First-principles data

Crystal, Space group, System, observed, Functional, Remark, Result
SnAs2, Pa-3, -, -, r2SCAN+rVV10, -, formation energy -0.05 eV/atom
Ca2BiVO6, Cmc21, La on Ca's site, -, r2SCAN with HSE06 band edges, -, transition level above valence band (+1/0) 3.11 eV; transition level below conduction band (+1/0) 1.09 eV
elpasolite Br₆Cs₂LuNa, Fm-3m, -, -, hybrid DFT (HSE06), -, theoretical smallest direct gap 5.556 eV
K₃Se₆Sn₂U, C2/m, -, -, r2SCAN+rVV10 shifted to the HSE06 gap, -, theoretical onset above band gap 0.27 eV; onset of direct absorption at 10 per μm 2.05 eV; direct absorption at 589 nm 12 per μm; efficiency of an ideal solar cell 0.5 μm thick by direct absorption 25.1 %
La₂Se₃Sr, Immm, -, -, r2SCAN+rVV10, -, interband ε2 (0.5 eV) 24; interband ε2 (0.75 eV) 8.4; interband ε2 (1 eV) 2.5; interband ε2 (1.25 eV) 1.5; interband ε2 (1.5 eV) 1.5; interband ε2 (2 eV) 3.4
Cu₄Ga₃MgY₂, P-4m2, -, -, DFT (r2SCAN), -, colour CIELAB (L*) 78; colour CIELAB (a*) 12; colour CIELAB (b*) 17; colour CIELAB (C*) 21
Cu₂Cd₀.₃₃₃Mg₀.₆₆₇SiSe₄, Pmn2₁, randomly mixed alloy, -, hybrid DFT (HSE06), -, theoretical band gap with spin-orbit coupling 1.89 eV; theoretical gap bowing 0.09 eV
(110)-oriented spinel Ga₂MgO₄ surface, Fd-3m, "terminated by half a layer of O, with half a layer of Ga, half a layer of O and MgGaO₂ beneath, from the bulk band edges", -, DFT (r2SCAN), -, surface ionization energy 7.58 eV
columbite-type O₆V₂Zn, -, -, "O6V2Zn (C2/m): smallest direct gap 2.6 eV (powder, diffuse reflectance)", hybrid DFT (HSE06), -, theoretical least direct gap 3.55 eV
CGe₂Si₁₃, Cm, -, -, GFN1-xTB (tight binding), -, theoretical gap between filled and empty levels 0.051 eV
AlCV₂ MAX phase, P6₃/mmc, -, -, DFT (r2SCAN), -, wavelength (dip in reflectance) 640 nm; reflectance (dip in reflectance) 41 %
HgO₆TeV, C2/c, -, -, DFT (r2SCAN), -, electron density of states mass 5.1 m_e; effective density of conduction states at 300 K 2.9e+20 per cm³; distance to the next conduction band of its spin 0.00 eV; hole mass 14 m_e; hole density of states mass 17 m_e; effective density of valence states at 300 K 1.8e+21 per cm³
P₂Rh₂Y, P4/nmm, -, -, DFT (r2SCAN), -, permittivity at 633 nm (ε1) 2.2; permittivity at 633 nm (ε2) 17
F₁₆Ge₃MoO₂Te₃, C2, "V_{Te}[0] center, Te-rich chemical potentials", -, r2SCAN+rVV10, -, formation energy 1.73 eV
(11-20)-oriented GaHSiSr surface, P3m1, film thickness 8.3 Å, -, TASK, -, surface electron affinity 2.85 eV
WC-type BRu, -, -, -, DFT (r2SCAN), -, percent change of axes for 1 percent of volume (a) 0.37; percent change of axes for 1 percent of volume (c) 0.26
Ga₂NSr₆, Fm-3m, -, -, DFT (r2SCAN), -, elastic constant (C11) 40.9 GPa; elastic constant (C12) 18.3 GPa; elastic constant (C44) 23.1 GPa
BaCoO₆Os, P312, -, -, r2SCAN+U, -, mean phonon frequency (Ba) 88 cm-1; mean phonon frequency (Co) 335 cm-1; mean phonon frequency (Os) 201 cm-1; mean phonon frequency (O) 462 cm-1
AsLa₃OP, P2₁/m, -, -, r2SCAN+rVV10, -, elastic constant (C11) 103 GPa; elastic constant (C12) 55.3 GPa; elastic constant (C13) 30.8 GPa; elastic constant (C22) 134 GPa; elastic constant (C23) 22.1 GPa; elastic constant (C33) 110 GPa
Cu₂NbO₈SmSr₂, I4/mcm, -, -, hybrid DFT (HSE06), 4f moments left out, sizes of the largest moments within atomic spheres (Cu) 0.68 μB
F₂O₆P₂Ti, P-3, 300 K, -, r2SCAN+rVV10, -, median speed (heat carriers along the worst direction) 2.1 km/s; median lifetime (heat carriers along the worst direction) 16 ps
Ag₁₄GeSn, Amm2, -, -, DFT (r2SCAN), -, states at the Fermi level per eV per atom of its element (Ag 4d) 0.038; states at the Fermi level per eV per atom of its element (Sn 5s) 0.095; states at the Fermi level per eV per atom of its element (Sn 5p) 0.45; states at the Fermi level per eV per atom of its element (Ge 4s) 0.087; states at the Fermi level per eV per atom of its element (Ge 4p) 0.46
KNaPdTe₂, Cmc2₁, -, -, r2SCAN+rVV10, -, nearest neighbours (Pd–Te) 2.65 Å; nearest neighbours (Na–Te) 3.15 Å; nearest neighbours (K–Te) 3.38 Å
BaCaCuGe2Si, Fmmm, -, -, DFT (r2SCAN), -, permittivity at 633 nm (ε1) 11; permittivity at 633 nm (ε2) 17
MoRu₇, P-6m2, -, -, hybrid DFT (HSE06), -, volume 13.5 Å³/atom
Cu2CdSiSe2S2, Fmm2, electrons, -, r2SCAN with spin–orbit coupling, -, highest power factor over relaxation time (300 K) 1.6 ×10¹⁰ W/(m K² s); highest power factor over relaxation time (600 K) 6.3 ×10¹⁰ W/(m K² s); highest power factor over relaxation time (900 K) 16 ×10¹⁰ W/(m K² s)
ZrTi3Nb3, P21/m, -, -, DFT (r2SCAN), "With all its spins parallel, the crystal lies 6.5 meV per spin above this order in r2SCAN, which is far less than in the model. So its spins don't follow the model, and none of these values can be relied on", Neel temperature 70 K; mean field temperature 146 K; Curie Weiss temperature -54 K; magnon bandwidth 125 meV; fastest magnon speed 39 km/s; slowest magnon speed 7.4 km/s
Ca₃Ga₄Mg₂, C2/m, -, -, DFT (r2SCAN), -, interband ε2 (3 eV) 9.5; interband ε2 (5 eV) 4.5
Ir₄Si₁₀Tm₅, P4/mbm, -, -, DFT (r2SCAN), -, resistivity times mean free path along worst axis 47.4 ×10⁻¹⁶ Ω m²
FeGe₂PdY, I-4m2, -, -, DFT (r2SCAN), -, largest spin moment within a sphere 2.81 μB
AgScP2Se6, P-31c, Cl on Se's site, -, r2SCAN+rVV10 with HSE06 band edges, -, unpaired electrons (charge +1) 0.00; unpaired electrons (charge 0) 1; unpaired electrons (charge -1) 0.00
CoLi₂, R-3m, -, -, DFT (r2SCAN), -, net magnetic moment 0.00 μB/atom